* Ni6InSb (Pmm2): DFT-r2SCAN real part of the dielectric constant at a wavelength of 633 nm -6.5, imaginary part of the dielectric constant at a wavelength of 633 nm 16
* Mn5B6 (Cmmm), u: 6.0, j: 0.42, double counting: fixed, bands: r2scan, kelvin: 600: r2SCAN+DMFT at 600 K with U = 6 eV, J = 0.42 eV and a fixed double counting DMFT magnetic-ion character of the band-edge states (lesser of the two edge values, 0 if there is no gap or a broad band defines it) 0.00 %
* YAgNiB2C (I-4m2): LAK E_form -0.16 eV per atom
* Y8Si3Te4S (R-3m): r2SCAN+rVV10 EFG tensor eigenvalue V_zz for Si -0.26 ×10²¹ V/m², Si quadrupolar asymmetry parameter η_Q 0.90, EFG tensor eigenvalue V_zz for S 0.35 ×10²¹ V/m², S quadrupolar asymmetry parameter η_Q 0.00, absolute value of the nuclear quadrupole coupling constant of sulfur 0.588 MHz, max. NQR freq. (S) 0.294 MHz
* Cu2MnSn3S8 (R-3m): DFT-r2SCAN g(E_F) 0.009 per eV per atom
* Mn2CuBe7Al2 (R-3m), double counting: fixed, bands: r2scan, kelvin: 600: r2SCAN+DMFT at 600 K with a fixed double counting DMFT magnetic-ion character of the band-edge states (lesser of the two edge values, 0 if there is no gap or a broad band defines it) 0.00 %
* Cm2Sb (I4/mmm): r2SCAN+rVV10 interband contribution to ε_2 at 3 eV 12, interband contribution to ε_2 at 5 eV 9.0
* Ga5As3Se3 (Pmm2): r2SCAN+rVV10 electron effective mass along the a axis 0.11 m_0, electron effective mass along [010] 0.13 m_0, electron effective mass along c 0.14 m_0
* BiSb3Te6 (R-3m): r2SCAN+rVV10 average frequency weighted by the Bi partial VDOS 69 cm⁻¹, average frequency weighted by the Sb partial VDOS 87 cm⁻¹, average frequency weighted by the Te partial VDOS 88 cm⁻¹
* samarium bismuthide (Fm-3m): r2SCAN+rVV10 G 35.9 GPa, elastic modulus 89.6 GPa, Poisson's ratio (μ) 0.25, crystallographic density D_x 9.16 g/cc, K 59.3 GPa, A_U 1.5; vs experiment: bulk modulus = 68 GPa (synchrotron powder XRD under pressure at room temperature)
* La4N2Te3 (Pnma): r2SCAN+rVV10 effective hole mass parallel to a 0.22 m_0, c-axis hole effective mass 2.7 m_0, effective hole mass parallel to b 4.2 m_0
* Hf2V3Rh (R-3m), +1% biaxial strain parallel to (0001): DFT-r2SCAN mean atomic volume 16.3 A^3/atom
* CuAl(11-2) deposited on BaF2(110): r2SCAN+rVV10 with HSE06 band edges (remark: this method failed a lab check: a barrier's change between two metals on one substrate) electron injection barrier 2.60 eV, hole injection barrier 6.24 eV
* ZrAgAu (Imm2): DFT-r2SCAN EFG tensor eigenvalue V_zz for Zr -1.70 ×10²¹ V/m², Zr quadrupolar asymmetry parameter η_Q 0.99, absolute value of the nuclear quadrupole coupling constant of zirconium 7.22 MHz, max. NQR freq. (Zr) 1.91 MHz, EFG tensor eigenvalue V_zz for Ag -1.02 ×10²¹ V/m²
* bismuth zinc oxyborate (Pba2): rev-vdW-DF2 c33 170 GPa, c44 55.7 GPa, c66 45.2 GPa
* GaGeO3 (P-31m): r2SCAN shifted to the HSE06 gap RI (long-wavelength limit) 1.87, electronic contribution to the dielectric constant 3.50, 589 nm refractive index 1.91, birefringence in the long-wavelength limit 0.040, optical anisotropy Δn (589 nm) 0.059, Abbe value 33